First-principles data

LaAgTe₂ in P2₁/c by r2SCAN+rVV10 => energy above the convex hull 90 meV/atom, cohesive energy 4.24 eV per atom, mass density 6.20 g/cm3, formation energy E_f calculated with spin–orbit coupling (SOC) -1.134 eV per atom
Li₂CaMnCl₈ in P-1 by r2SCAN+U+rVV10 => energy above the convex hull 65 meV/atom, mass density 2.38 g/cm3
RbPd₂F₅ in Imma by DFT-r2SCAN => energy above the convex hull 4 meV/atom, cohesive energy 3.53 eV per atom, mass density 5.03 g/cm3
KDySe2 in R-3m by r2SCAN+rVV10 (remark: 4f levels left out) => energy above the convex hull 0.0 meV/atom, mass density 5.26 g/cm3
NH4VO2(HPO4) in Pca21 by r2SCAN+rVV10 => energy above the convex hull 6 meV/atom, cohesive energy 4.64 eV per atom, mass density 2.47 g/cm3
PtS₂ in Pbca by r2SCAN+rVV10 => energy above the convex hull 76 meV/atom, cohesive energy 4.46 eV per atom, mass density 7.19 g/cm3, formation energy E_f calculated with spin–orbit coupling (SOC) -0.345 eV per atom [experiment: PtS2 (P-3m1): cohesive energy 4.25 eV per atom (heats of formation), density 7.85 g/cm³ (300 K), formation enthalpy -110 kJ/mol (298 K, thermochemical tables)]
Rb₆Sn₃Cl₁₄ in P3 by r2SCAN+rVV10 => energy above the convex hull 90 meV/atom, cohesive energy 3.23 eV per atom, mass density 2.76 g/cm3, formation energy E_f calculated with spin–orbit coupling (SOC) -1.762 eV per atom
K₂ZnSn₂Se₆ in P4/ncc by r2SCAN+rVV10 => energy above the convex hull 0.0 meV/atom, cohesive energy 3.28 eV per atom, mass density 4.37 g/cm3, formation energy E_f calculated with spin–orbit coupling (SOC) -0.856 eV per atom [experiment: K2ZnSn2Se6 (tetragonal): density 4.366 g/cm³ (X-ray density)]
Fe2V3O8 in Cmc21 by r2SCAN+U => energy above the convex hull 20 meV/atom, mass density 4.74 g/cm3
Sr₃Fe₂(SeO₃)₆ in R-3c by r2SCAN+U => energy above the convex hull 0.0 meV/atom, mass density 4.26 g/cm3
RbRe₃Br₁₀ in C2/m by r2SCAN+rVV10 => energy above the convex hull 18 meV/atom, cohesive energy 3.50 eV per atom, mass density 5.89 g/cm3, formation energy E_f calculated with spin–orbit coupling (SOC) -0.652 eV per atom
CuHgSCl in Pbam by r2SCAN+rVV10 => energy above the convex hull 6 meV/atom, cohesive energy 2.82 eV per atom, mass density 6.28 g/cm3, formation energy E_f calculated with spin–orbit coupling (SOC) -0.509 eV per atom [experiment: CuHgSCl (orthorhombic): density 6.16 g/cm³ (295 K, from X-ray cell)]
CsRb₂SbBr₆ in P2₁/c by r2SCAN+rVV10 => energy above the convex hull 45 meV/atom, cohesive energy 2.90 eV per atom, mass density 3.83 g/cm3, formation energy E_f calculated with spin–orbit coupling (SOC) -1.477 eV per atom
NaCoGaF₆ in P-31c by r2SCAN+U => energy above the convex hull 4 meV/atom, mass density 3.91 g/cm3
paraelectric LiTaO₃ by DFT-r2SCAN => energy above the convex hull 17 meV/atom, cohesive energy 6.54 eV per atom, mass density 7.39 g/cm3, formation energy E_f calculated with spin–orbit coupling (SOC) -2.926 eV per atom [experiment: LiTaO3 (rhombohedral, R3c): formation enthalpy -1416 kJ/mol, or -2.935 eV/atom (powder, 298 K, oxide melt solution calorimetry with thermochemical cycle); LiTaO3 (trigonal, R3c): density 7.45 g/cm³ (single crystal, 298 K)]
NaCaAs in Pnma by DFT-r2SCAN => energy above the convex hull 23 meV/atom, cohesive energy 3.05 eV per atom, mass density 3.13 g/cm3